First-principles data

r2SCAN meta-GGA predicts that hexagonal Ga$_{3}$Ir$_{2}$Sc$_{3}$ (P$\bar{6}$2m) has a spectral extent of optical hyperbolicity of 0.00 eV and an average interband contribution to Im(ε) in the 800–2500 nm range of 61.
r2SCAN meta-GGA predicts that triclinic Ti$_{11}$Ba$_{2}$O$_{24}$ (P1) (remark: signs depend on the cell's orientation) has a piezoelectric coefficient d$_{31}$ of -0.9 pC/N, a piezoelectric coefficient d$_{32}$ of 0.2 pC/N, a piezoelectric coefficient d$_{33}$ of 2.6 pC/N, a piezoelectric coefficient d$_{34}$ of -6.3 pC/N, a piezoelectric coefficient d$_{35}$ of -2.6 pC/N and a piezoelectric coefficient d$_{36}$ of -6.0 pC/N.
r2SCAN+SOC predicts that triclinic C$_{10}$H$_{17}$ON (P1) has a bandgap (r2SCAN, SOC included) of 5.74 eV.
r2SCAN meta-GGA predicts that rhombohedral Ir$_{3}$MnRb$_{2}$O$_{12}$ (R$\bar{3}$m) has an E$_{coh}$ (SOC) of 4.40 eV atom⁻¹.
HSE06 hybrid DFT gives Ba-site Y ($\mathrm{Y_{Ba}}$) in orthorhombic barium zinc fluoride (Cmc2$_{1}$) an E(−/+) - E$_{VBM}$ of 5.62 eV and an E$_{CBM}$ - E(−/+) of 1.52 eV.
HSE06+D3 predicts that triclinic GaAl$_{3}$Te$_{10}$ (P1) has a calculated bandgap energy of 1.2 eV.
r2SCAN meta-GGA predicts that copper monochloride-IV (remark: without LO-TO splitting) has an ω$_{max}$(Γ) of 257 cm^-1. In experiments on CuCl (F-43m), the highest zone-centre phonon is 173 cm⁻¹ (single crystal, 80 K, Raman).
r2SCAN+D3(BJ) predicts that monoclinic C$_{4}$H$_{4}$N$_{8}$O$_{2}$ (P2$_{1}$/c) has a softest optical mode frequency at q = 0 (negative if unstable) of 53.16 cm^-1.
PBEsol+D3(BJ) predicts that tetragonal BiOBr (P4/nmm) (-4.5% biaxial strain in the (001) plane, other dimensions held) has a hole effective mass m$_{h}$* harmonically averaged over directions of 0.952 m₀.
r2SCAN+U gives orthorhombic half-doped lanthanum strontium manganite (Imm2) a mean Bader charge on strontium atoms of 1.62 e, a mean Bader charge on lanthanum atoms of 2.17 e, a mean Bader charge on manganese atoms of 1.91 e and a mean Bader charge on oxygen atoms of -1.27 e.
MACE-MPA-0 (machine-learned potential) gives rhombohedral Al$_{2}$GaLuO$_{6}$ (R3m) a softest optical mode frequency at q = 0 (negative if unstable) of 88.98 cm^-1.
r2SCAN meta-GGA predicts that NdAgAs2 (Pnma) has a stiffness coefficient c$_{44}$ of 63.4 GPa, a stiffness coefficient c$_{55}$ of 43.8 GPa and a stiffness coefficient c$_{66}$ of 43.9 GPa.
r2SCAN+SOC predicts that the (101) surface of YCu4Zn2 (I4/mmm) (11.6 Å film) (remark: doubtful: it includes the strain energy of another functional's geometry) has a surface energy γ of 1.6 J/m2.
r2SCAN+U+rVV10 predicts that O'3-sodium manganese(III) oxide has a ρ of 4.29 g/cc and an energy relative to competing phases of -59 meV per atom. Experimentally, NaMnO2 (β, Pmmn) has a density of 4.2 g/cm³.
r2SCAN meta-GGA predicts that monoclinic CoY$_{2}$Ge$_{2}$ (C2/m) has a magnetization M of 0.1 μB per atom.
r2SCAN+rVV10 gives BaTe3 (P-421m) a dω/dP of the highest-frequency phonon of -0.2 cm-1/GPa, a −d ln ω$_{max}$/d ln V of 0.00, a minimum phonon Gruneisen parameter with a low-frequency cutoff of 50 cm-1 of -0.5 and a bulk modulus B of 29 GPa.